First-principles data

Task: estimate the r²SCAN result for MgNi6P4 [P-6m2, no. 187].
Answer: V/N 11.8 Å^3/atom

Q: What does r²SCAN give for Y2Pt6Si [R-3m, no. 166]?
A: The V/N is 17.6 Å^3/atom.

Task: estimate the r²SCAN result for Mn3Ir [P63/mmc, no. 194].
Answer: G-modulus 55.5 GPa, transverse contraction ratio 0.32, ρ 10.5 g cm⁻³, bulk modulus −V(∂P/∂V) 136 GPa and elastic anisotropy (universal index) 0.63
Measurements on Mn3Ir (L12 (AuCu3 type), Pm-3m) find a density of 11070 kg/m³, or 11.07 g/cm³.

Task: estimate the r²SCAN result for Y3RhIr2ZnSn2 [Amm2].
Answer: first-neighbor distance r(Rh–Sn) 2.70 Å, first-neighbor distance r(Rh–Zn) 2.71 Å, first-neighbor distance r(Ir–Zn) 2.80 Å, first-neighbor distance r(Y–Ir) 2.94 Å and first-neighbor distance r(Y–Rh) 2.96 Å

Task: estimate the r²SCAN result for MoSi7C8 [P3m1, no. 156].
Answer: V/N 10.6 Å^3/atom

Task: estimate the PET-OMat-S (machine-learned potential) result for Sr2MgSe3 [P-3m1, no. 164].
Answer: ΔEf -1.74 eV atom⁻¹

Q: What does Boltzmann equation in the hybrid HSE06 give for Mg2ZnN2 [I4/mmm, no. 139]?
A: The relative coherence contribution to the lattice thermal conductivity at 300 K (BTE, HSE06) is 1.72 %, the ratio of largest to smallest principal lattice thermal conductivity at 300 K from the phonon Boltzmann equation at the HSE06 level is 1.25, the HSE06-BTE phonon thermal conductivity at 300 K, minimised over all directions is 15.20 W/m·K, the average phonon linewidth as a percentage of frequency at 300 K from a BTE calculation at the HSE06 level is 1.68 % and the average lattice thermal conductivity at 300 K (HSE06) is 16.48 W/m·K.

Q: What does r²SCAN with HSE06 band edges give for a W interstitial in orthorhombic bismuth tungsten oxide [Pca21, no. 29] (remark: further charges may be stable)?
A: The number of unpaired spins in charge state +6 is 0.00, the number of unpaired spins in charge state +4 is 0.00 and the number of unpaired spins in charge state +3 is 1.

Q: What does r²SCAN+rVV10 give for KAgPaSe4 [P21/m]?
A: The V/N is 26.1 Å^3/atom.

Q: What does r²SCAN+rVV10 give for C6H12MgO14P2 [P-1, no. 2]?
A: The mean atoms-in-molecules (AIM) basin volume for Mg is 4.6 Å^3, the mean atoms-in-molecules (AIM) basin volume for H is 2.8 Å^3, the mean atoms-in-molecules (AIM) basin volume for C is 8.6 Å^3, the mean atoms-in-molecules (AIM) basin volume for P is 2.8 Å^3 and the mean atoms-in-molecules (AIM) basin volume for O is 15.6 Å^3.

Task: estimate the r²SCAN result for Fe2Ir [Cmcm].
Answer: bulk modulus B0 221 GPa

Q: What does MACE-MPA-0 (machine-learned potential) give for neodymium oxide fluoride [P4/nmm, no. 129]?
A: The lowest q = 0 optical phonon frequency ν_opt (minus sign if imaginary) is 81.53 1/cm.

Q: What does vdW-DF3-opt2 give for sodium iodide [Fm-3m, no. 225]?
A: The ΔEf is -1.29 eV atom⁻¹.
Experimentally, NaI (Fm-3m) has a formation enthalpy of -287.9 kJ/mol (298 K, thermochemical table).

Task: estimate the r²SCAN+U result for RbK2NpBr6 [P21/c, no. 14].
Answer: Np local moment 3.77 Bohr magnetons

Q: What does r²SCAN give for BaCa2Mg [I4/mmm]?
A: The real part ε1 of the complex permittivity for 633 nm light is -6.4 and the Im(ε) at 633 nm is 5.1.

Task: estimate the GGA-PBEsol result for wurtzite cadmium(II) telluride [P63mc, no. 186] (+3% biaxial strain parallel to (11-20), zero out-of-plane strain).
Answer: lowest q = 0 optical phonon frequency ν_opt (minus sign if imaginary) 31.82 1/cm

Q: What does r²SCAN+U give for KFe(HPO3)2 [P63mc, no. 186]?
A: The ⟨μ_spin(Fe)⟩ including induced moments is 5 Bohr magnetons.

Task: estimate the r²SCAN result for LaAgAl [C2/m, no. 12].
Answer: stiffness matrix element C44 24.2 GPa, stiffness matrix element C55 20.9 GPa, stiffness matrix element C66 33.4 GPa, stiffness matrix element C15 6.4 GPa, stiffness matrix element C25 5.6 GPa and stiffness matrix element C35 -1.8 GPa

Task: estimate the r²SCAN+rVV10 result for Ga2SnSe4 [Cccm, no. 66].
Answer: energy above the hull (EAH) 38 meV/atom, E_coh 3.51 eV atom⁻¹, ρ 5.37 g cm⁻³ and energy of formation including the spin-orbit interaction -0.595 eV atom⁻¹

Q: What does r²SCAN give for eta-carbide-type Ti4Ni2O?
A: The n(Ti 3d) per atom summed over filled states is 2.9, the Ti 3d-band center vs. EF (occupied states) is -1.84 eV, the n(Ni 3d) per atom summed over filled states is 8.8, the Ni 3d-band center vs. EF (occupied states) is -2.40 eV, the n(O 2p) per atom summed over filled states is 4.9 and the O 2p-band center vs. EF (occupied states) is -7.52 eV.

Task: estimate the HSE06+D3 result for C12H8AgN5O3 [C2].
Answer: computed band gap 3.35 eV

Task: estimate the r²SCAN result for a (11-20) slab of Pb2CdSeTe2 [P3m1, no. 156] (4.4 Å thick film).
Answer: surface electron affinity 3.67 eV

Q: What does r²SCAN+rVV10 give for Sb4Te3Se3 [Cm, no. 8]?
A: The total magnetic moment per atom is 0.00 μB per atom.

Q: What does r²SCAN give for AuF [I41/amd]?
A: The Vzz at the F nucleus is -14.4 ×10²¹ V/m² and the electric field gradient asymmetry η at the fluorine nucleus is 0.59.